Calculated properties

ZnV$_{2}$C in #160 by DFT (r2SCAN) (remark: metallic, and in good metals electrons carry most of the heat) -> B/G 1.73, speed of longitudinal sound waves 6.97 km s⁻¹, transverse speed of sound 3.98 km s⁻¹, Debye velocity 4.43 km s⁻¹, θ$_{Debye}$ 579 K, lower limit of lattice thermal conductivity 1.6 W/m-K
tetragonal LuLiF$_{4}$ by DFT (r2SCAN) -> maximum phonon wavenumber 585 cm⁻¹, ω$_{LO}$,max at Γ 585 cm⁻¹, phonon band centre 292 cm⁻¹, Debye characteristic temperature from the first moment of the phonon spectrum 559 K, maximum phonon gap 0 cm⁻¹, zero-point vibrational energy (ZPVE) 54.2 meV/atom
SrPt12B6 in R-3m by DFT (r2SCAN) -> N(E$_{F}$) including spin-orbit coupling 0.31 per eV per atom
Y4TeS2 in R-3m by r2SCAN+rVV10 -> sliding barrier ΔE$_{slide}$ 10.68 meV/Å², barrier height for layer gliding (at the higher-barrier gap where there are two) 10.68 meV/Å²
Y2AgAu in Fm-3m by DFT-PBEsol -> aggregate compressional wave velocity V$_{P}$ 3.826 km s⁻¹, shear sound speed (polycrystalline) 1.918 km s⁻¹, Debye characteristic temperature from elastic data 226.5 K
Np$_{2}$YO$_{6}$ in #2 by r2SCAN+U -> total magnetic moment per atom 0.56 Bohr magnetons per atom
Sn$_{2}$Pt$_{2}$NbLa in #31 by DFT (r2SCAN) -> energy spacing of the two uppermost valence bands 0.15 eV
eveite Mn$_{2}$AsO$_{5}$H by r2SCAN+U -> F$_{vib}$ including zero-point energy at 50 K 94 meV/atom, F$_{vib}$ including zero-point energy at 100 K 92 meV/atom, F$_{vib}$ including zero-point energy at 200 K 82 meV/atom, F$_{vib}$ including zero-point energy at 298 K 66 meV/atom, F$_{vib}$ including zero-point energy at 600 K -19 meV/atom, F$_{vib}$ including zero-point energy at 1000 K -183 meV/atom
In$_{2}$Pt$_{9}$Sc in #123 by DFT (r2SCAN) -> compression modulus 219 GPa
PdCaF$_{4}$ in #140, electrons in the conduction band by r2SCAN + SOC (remark: The undoped crystal's own electrons and holes change the coefficient by 10 μV/K or more up to 10¹⁸ per cm³ at 900 K, and the second set's often at heavier doping and lower temperature too. Those values hang on the gap, and on giving electrons and holes the same relaxation time. r2SCAN usually makes a gap too narrow. HSE06 gives these bands a gap of 3.42 eV) -> peak relaxation-time-normalized power factor at room temperature 15 ×10¹⁰ W/(m K² s), peak relaxation-time-normalized power factor at 600 K 30 ×10¹⁰ W/(m K² s), peak relaxation-time-normalized power factor at 900 K 34 ×10¹⁰ W/(m K² s)
TiO2, O migration by the vacancy mechanism, rutile, charge +2 by RPA+ on HSE06's orbitals (remark: In 72 sites r2SCAN's value is 1.66 eV, so it may not be converged with the cell's size; r2SCAN's value in the smaller cell, where this and the later corrections are taken, differs from the larger cell's by 0.22 eV; not checked against measurements) -> single-hop energy barrier at the third-shortest hop distance of 2.95 Å 1.95 eV
AlAg$_{3}$Te$_{4}$ in #121 by r2SCAN+rVV10 -> wavelength of the dip in R(λ) 580 nm, dip reflectance 5 %
PtSnO4 in I41md by DFT (r2SCAN) -> total magnetic moment per atom 0.00 Bohr magnetons per atom
NbInSr$_{2}$O$_{6}$ in #225 by DFT (r2SCAN) -> V/N 13.7 A^3/atom [measured: NbInSr2O6 (P21/c): volume = 13.36 Å³/atom (diffraction)]
Al$_{3}$Cu$_{2}$CoZrSc$_{2}$ in #38 by DFT (r2SCAN) -> average DOS within approximately ±0.4 eV of the Fermi level 0.789 states/eV per atom
Ir4Bi4TeSe3 in R3 by DFT-PBEsol -> Debye characteristic temperature from elastic data 283.0 K
VRh in Pm-3m by DFT-PBEsol -> average DOS within approximately ±0.2 eV of the Fermi level 1.545 states/eV per atom, Fermi velocity averaged over the Fermi surface 3.002 10⁵ m/s, spin polarization around the Fermi energy 48.20 %, maximum local spin moment 1.189 Bohr magnetons
AlZn$_{2}$CuSe$_{4}$ in #121, holes by r2SCAN + SOC -> S (600 K, doping 1e+18 cm⁻³) 683 μV/K, S (600 K, doping 1e+19 cm⁻³) 486 μV/K, S (600 K, doping 1e+20 cm⁻³) 299 μV/K, S (600 K, doping 1e+21 cm⁻³) 150 μV/K
CrB-type YGe in #63 by DFT (r2SCAN) -> ρ (I ∥ a) at room temperature 93 μΩ-cm, ρ$_{b}$(300 K) 42 μΩ-cm, resistivity parallel to c at room temperature 14 μΩ-cm [measured: resistivity = 79 μΩ cm (298 K)]
La(0001) (P6$_{3}$/mmc)/TiO$_{2}$(110) (P4$_{2}$/mnm) by r2SCAN+rVV10 (remark: this method failed a lab check: work of separation) -> work per unit area to separate the interface into two free surfaces 2.91 J/m2
WSnS$_{3}$Se in #160 by HSE06+D3(BJ) -> V/N 19.5 A^3/atom
AlIn$_{3}$ScN$_{5}$ in #160 by hybrid DFT (HSE06) -> theoretical band gap E$_{g}$ 1.48 eV
ScRh2Pt in P4/mmm by r2SCAN+rVV10 -> average DOS within approximately ±0.2 eV of the Fermi level 0.767 states/eV per atom, Fermi velocity averaged over the Fermi surface 4.820 10⁵ m/s
Zn6S2SeTe3 in P3m1 by PBE0 -> theoretical lowest direct bandgap 1.952 eV
PtSi$_{3}$P$_{2}$ in #1, S substituting for P, 1a site at (0.64, 0.98, 0.76) by DD-RSH-CAM -> (+1/0) defect level above the top of the valence band 0.79 eV, (+1/0) defect level below the bottom of the conduction band 0.01 eV
Bi$_{2}$SrBa$_{2}$ in #72 by hybrid DFT (HSE06) -> theoretical minimum direct band gap 1.12 eV, theoretical SOC-corrected band gap 0.34 eV, theoretical smallest same-k valence-to-conduction gap with SOC 0.66 eV
Sn2TeSe6 in C2/m, Sb on Sn's site, in the growth that favours it most by r2SCAN+rVV10 with HSE06 band edges -> energy of defect formation with the Fermi level at the gap centre 0.27 eV
CsI4 in P21/c, (10-2) surface by r2SCAN+rVV10 -> surface formation energy 0.17 J/m2
V$_{2}$SrO$_{5}$ in #59 by r2SCAN+U -> rate of change of the band gap with pressure -23.0 meV/GPa, theoretical ∂E$_{g}$/∂(ln V) 1.27 eV, theoretical rate of change of the minimum vertical gap with the natural logarithm of volume 0.80 eV, slope of ln(magnetic moment) vs. ln(volume) 0.18, inverse volume compressibility 55.4 GPa
sulvanite-type VCu$_{3}$Te$_{4}$ in #215, temperature: 300, mass of: V, mass: 180.9 by Boltzmann equation in r2SCAN, with V's mass set to 180.9 -> average lattice thermal conductivity at room temperature (BTE, r2SCAN) with the atomic mass of one element changed 5.82 W/m-K, maximum directional κ$_{L}$ at room temperature from the r2SCAN phonon Boltzmann transport equation with one element's mass modified 5.82 W/m-K, lowest directional κ$_{L}$ at room temperature (r2SCAN, phonon BTE, mass of one element altered) 5.82 W/m-K, κ$_{L}$,max/κ$_{L}$,min at room temperature (r²SCAN, BTE, mass of one element modified) 1.00, κ$_{lat}$ (avg., isotopically pure, 300 K, r2SCAN-BTE, mass of one element modified) 5.89 W/m-K, r²SCAN BTE mode-averaged phonon linewidth normalized by frequency at room temperature with mass substitution on one element 1.09 %
NbTi$_{2}$Ge in #123 by DFT (r2SCAN) -> Ti 3d PDOS per atom integrated over occupied states 2.9, centroid of the occupied Ti 3d PDOS (E$_{F}$ = 0) -1.37 eV, Nb 4d PDOS per atom integrated over occupied states 4.4, centroid of the occupied Nb 4d PDOS (E$_{F}$ = 0) -1.47 eV, Ge 4s PDOS per atom integrated over occupied states 1.4, centroid of the occupied Ge 4s PDOS (E$_{F}$ = 0) -9.03 eV
beta-BeO by DFT (r2SCAN) -> wavenumber of the lowest-lying optical phonon at the Brillouin zone centre (negative if imaginary) 186.8 cm⁻¹, average lattice thermal conductivity at room temperature 192.1 W/m-K, basal-plane (⊥ c) lattice thermal conductivity at room temperature 147.6 W/m-K, κ$_{L}$ along the c axis at room temperature 281.1 W/m-K, average κ$_{L}$ at room temperature (isotopically pure) 193.9 W/m-K [measured: BeO (P63mc): thermal conductivity = 370 W/(m K) (300 K); BeO (bromellite, P63mc): thermal conductivity = 370 W/(m K) (in the basal plane)]